SrGaGe [P6$_{3}$/mmc] | linear response in r2SCAN | electron-phonon coupling λ 0.74 [measured: SrGaGe (alloy, P6/mmm): electron–phonon coupling constant 0.53 (by McMillan's formula, McMillan formula from Tc and Debye temperature)]